When cubic TbZn(110) grown on cubic La<sub>2</sub>Zr<sub>2</sub>O<sub>7</sub>(110) is calculated with r²SCAN+rVV10 (remark: this method failed a lab check: work of separation), the work per unit area to separate the interface into two free surfaces is 1.07 J m⁻².
When the cubic CdSe(100)/tetragonal ZnSnAs<sub>2</sub>(100) heterojunction, fit 3 is calculated with HSE06 hybrid DFT (remark: not checked against measurements), the VBO (CdSe relative to ZnSnAs<sub>2</sub>) is -0.73 eV and the CBO (CdSe relative to ZnSnAs<sub>2</sub>) is 0.00 eV.
We ran r2SCAN meta-GGA on lithium tellurate (Li<sub>2</sub>TeO<sub>4</sub>) (P4<sub>1</sub>22) (at 300 K) and found that its a-axis lattice thermal conductivity of a single 100 nm grain is 2.8 W m-1 K-1, its lattice thermal conductivity κ<sub>L</sub> of an individual 100 nm crystallite along the b axis is 2.8 W m-1 K-1 and its grain-interior phonon thermal conductivity parallel to c at 100 nm grain size is 2.9 W m-1 K-1.
When Ag2Ni3F8 (C2/m) is calculated with r²SCAN+U, the dE_g/dP is -17.4 meV/GPa, the calculated slope of E<sub>g</sub> versus the natural logarithm of volume is 1.16 eV, the calculated hydrostatic deformation potential of the lowest direct gap (dE/d ln V) is 0.77 eV, the logarithmic derivative of the magnetic moment with respect to volume is -0.01 and the bulk modulus −V(∂P/∂V) is 66.6 GPa.
We ran r2SCAN meta-GGA on Ba2PuO6 (C2/m) and found that its E_above_hull is 111 meV per atom, its cohesive energy is 5.31 eV/atom, its calculated density is 6.46 g cm⁻³ and its formation enthalpy with spin-orbit coupling is -2.700 eV/atom.
We ran HSE06 hybrid DFT on C<sub>14</sub>H<sub>16</sub>N<sub>2</sub>O<sub>2</sub>S<sub>4</sub> (P2<sub>1</sub>/c) and found that its calculated band-gap energy is 2.76 eV.
We ran r2SCAN meta-GGA on RhIrAl<sub>2</sub> (Fm-3m) and found that its B<sub>0</sub> is 233 GPa.
We ran r²SCAN+rVV10 on the (010) surface of In4Se3S (Pmn21) (ending in 2 In over 2 Se) and found that its vertical relaxation of surface indium (negative towards the centre of the slab) is 0.01 angstrom.
When Tc<sub>5</sub>RuSb (P2<sub>1</sub>/m) (no spin) is calculated with r2SCAN meta-GGA, the formation energy from the elements is 0.00 eV/atom.
We ran r²SCAN+rVV10 on tripotassium arsenide (K<sub>3</sub>As) (P6<sub>3</sub>/mmc) and found that its E_above_hull is 0.0 meV per atom, its cohesive energy is 1.93 eV/atom and its calculated density is 2.19 g cm⁻³. When it is measured, the density is 2.14 g/cm³ (hexagonal, calculated from crystal structure).
We ran r2SCAN meta-GGA on SrPtAuAl<sub>2</sub> (P4/nmm) and found that its principal EFG component V<sub>zz</sub> at the Sr site is 2.58 ×10²¹ V/m², its η<sub>Q</sub>(Sr) is 0.00, its Sr quadrupolar coupling magnitude is 19.0 MHz and its highest-frequency Sr NQR line is 3.17 MHz.
When zirconium trisulphide (ZrS<sub>3</sub>) (P2<sub>1</sub>/m) is calculated with r²SCAN+rVV10 and r²SCAN, the average longitudinal optical (LO) phonon energy is 39 meV.
When Ca<sub>6</sub>ZnAl (I4/mmm) is calculated with r2SCAN meta-GGA, the Im ε<sub>inter</sub> at ħω = 3 eV is 4.6 and the Im ε<sub>inter</sub> at ħω = 5 eV is 2.8.
We ran r2SCAN meta-GGA on Zr5Mo (C2/m) (remark: metallic, and in good metals electrons carry most of the heat) and found that its K/G is 2.39, its v<sub>l</sub> is 4.67 km/s, its speed of sound (transverse waves) is 2.42 km/s, its average speed of sound is 2.70 km/s, its Debye temp. is 288 K and its amorphous limit of the lattice thermal conductivity is 0.68 W m-1 K-1.
We ran r2SCAN meta-GGA on YbHgO<sub>2</sub> (R-3m) and found that its Yb 5d partial density of states at the Fermi level per eV per Yb atom is 0.074, its Yb 4f partial density of states at the Fermi level per eV per Yb atom is 0.44, its Hg 5d partial density of states at the Fermi level per eV per Hg atom is 0.074 and its O 2p partial density of states at the Fermi level per eV per O atom is 0.21.
We ran r2SCAN meta-GGA on Zr3Bi2Te (Cmcm) and found that its tellurium 5s occupation number per atom is 1.6, its normalized first moment of the occupied Te 5s projected density of states about E<sub>F</sub> is -12.84 eV, its tellurium 5p occupation number per atom is 4.3 and its normalized first moment of the occupied Te 5p projected density of states about E<sub>F</sub> is -4.65 eV.
We ran r²SCAN+rVV10 on CaYNi<sub>2</sub> (R3m) and found that its Drude plasma frequency is 3.17 eV, its Fermi-surface rms average of v<sub>F</sub> is 4.23 ×10⁵ m/s, its resistivity–mean free path product (ρλ) is 22.7 ×10⁻¹⁶ Ω m², its smallest intraband plasma frequency is 2.92 eV, its ω<sub>p</sub>,max is 3.62 eV and its best-axis ρλ is 20.7 ×10⁻¹⁶ Ω m².
We ran r²SCAN+U on inverse spinel diiron nickel tetraoxide (Imma) (at 300 K) and found that its lattice heat conductivity is 29 W m-1 K-1, its lattice contribution to thermal conductivity in the isotopically pure limit is 29 W m-1 K-1, its lattice contribution to the thermal conductivity with 100 nm grains is 12 W m-1 K-1, its thermal diffusivity of the lattice is 9.5 mm²/s, its C<sub>V</sub> is 3.05 MJ/(m³ K) and its anharmonic linewidth/frequency (heat-capacity-weighted, %) is 1.2. When NiFe2O4 (Fd-3m) is measured, the thermal conductivity is 12.3 W/(m K) (polycrystal, 93.3% dense, 300 K, laser flash diffusivity).
We ran r2SCAN meta-GGA on Pu<sub>2</sub>Si<sub>3</sub> (Fmmm) (wavelength: 555, thickness: 200) and found that its minimum plasma energy over polarizations is 1.01 eV, its intermediate-to-maximum principal plasma frequency ratio is 0.94, its power reflection coefficient at 555 nm is 46 %, its plasmonic quality factor −ε<sub>1</sub>/ε<sub>2</sub> at 555 nm is 0.00, its CIELAB lightness is 73.8 and its a* (CIE 1976 L*a*b*) is 0.00.
We ran r²SCAN+rVV10 on hexagonal Ti<sub>3</sub>Al(10-10) grown on cubic ZnTe(110) (remark: this method failed a lab check: work of separation) and found that its work per unit area to separate the interface into two free surfaces is 1.70 J m⁻².
When CrSb2Se4 (C2/m) is calculated with HSE06 hybrid DFT, the calculated band-gap energy is 0.17 eV.
When the (110) surface plane of MgScAu<sub>2</sub> (Fm-3m) (14.0 Å film) is calculated with HSE06 hybrid DFT, the electronic density of states near the Fermi level (within about 0.2 eV) is 0.452 states/eV per atom.
We ran r²SCAN+rVV10 with HSE06 band edges on antisite silver on the magnesium sublattice in AgMg<sub>2</sub>GaTe<sub>4</sub> (I-42m) (in the growth that favours it most) and found that its midgap formation energy is 0.13 eV.
We ran r²SCAN+rVV10 on Fd-3m Si(100) on I-42d MgGeP2(001), fit 3 (remark: this method missed its lab check) and found that its VBO (Si relative to MgGeP<sub>2</sub>) is 0.10 eV and its CBO (Si relative to MgGeP<sub>2</sub>) is -0.83 eV.
When Mg<sub>6</sub>VO<sub>8</sub> (Fm-3m) is calculated with HSE06 hybrid DFT, the largest atom-resolved magnetic moment is 0.78 μ_B, the magnetic polarization J is 0.00 T and the ferromagnetic stabilization energy relative to the lowest competing magnetic order is -1 meV per magnetic atom.
When InAs0.8125P0.1875/InAs0.6875P0.3125 on InAs0.6875P0.3125(001) is calculated with HSE06 + SOC, the CBO (InAs<sub>0.6875</sub>P<sub>0.3125</sub> relative to InAs<sub>0.8125</sub>P<sub>0.1875</sub>) is 0.055 eV, the VBO (InAs<sub>0.8125</sub>P<sub>0.1875</sub> relative to InAs<sub>0.6875</sub>P<sub>0.3125</sub>) is 0.061 eV, the calculated energy gap of InAs<sub>0.8125</sub>P<sub>0.1875</sub> is 0.489 eV and the calculated energy gap of InAs<sub>0.6875</sub>P<sub>0.3125</sub> is 0.605 eV.
When ScMoO<sub>2</sub> (C2/c) is calculated with r²SCAN+U, the shear modulus of elasticity is 64.3 GPa, the Young's modulus (Y) is 167 GPa, the Poisson's ratio is 0.30, the calculated density is 5.14 g cm⁻³, the bulk modulus −V(∂P/∂V) is 137 GPa and the universal anisotropy is 1.3.
When electrons in Sc6MoO12 (R-3) is calculated with r²SCAN + SOC (remark: The electrons are so heavy that they may hop rather than move in bands, which the calculation assumes), the S (900 K, doping 1e+18 cm⁻³) is -827 μV K⁻¹, the S (900 K, doping 1e+19 cm⁻³) is -629 μV K⁻¹, the S (900 K, doping 1e+20 cm⁻³) is -430 μV K⁻¹ and the S (900 K, doping 1e+21 cm⁻³) is -232 μV K⁻¹.
We ran r²SCAN+rVV10 on LiAg<sub>5</sub>Br<sub>2</sub>Cl<sub>4</sub> (Amm2) and found that its conduction-band effective mass is 0.32 m₀.
We ran r²SCAN+rVV10 with HSE06 band edges on a trigonal Sb<sub>2</sub>Te(0001)/TiO<sub>2</sub>(100) (P4<sub>2</sub>/mnm) stack (remark: this method failed a lab check: a barrier's change between two metals on one substrate) and found that its Schottky barrier Φ<sub>n</sub> is 0.48 eV and its Schottky barrier Φ<sub>p</sub> is 2.90 eV.
When HoNiSb (F-43m) is calculated with r2SCAN meta-GGA, the maximum longitudinal piezoelectric stress coefficient is 0.39 C m⁻², the maximum longitudinal piezoelectric strain coefficient is 3.5 pC/N, the max. shear d coefficient is 6.1 pC/N, the hydrostatic d coefficient magnitude is 0.0 pC/N, the largest longitudinal open-circuit electric field per unit uniaxial stress is 20.0 mV m/N and the largest squared thickness coupling factor is 0.5 %.
We ran HSE06 hybrid DFT on NbV<sub>5</sub> (Cmmm) (-1% biaxial strain in the (001) plane) and found that its V/N is 13.8 A^3/atom.